Crystal; Space group; Functional; V/N [A^3/atom]; experiment
BPO4; Cc, no. 9; GGA-PBE; 11.2; BPO4 (P3121): volume 9.48 Å³/atom (diffraction)
Mg6IrAl2; P-62m, no. 189; r²SCAN; 19.1; -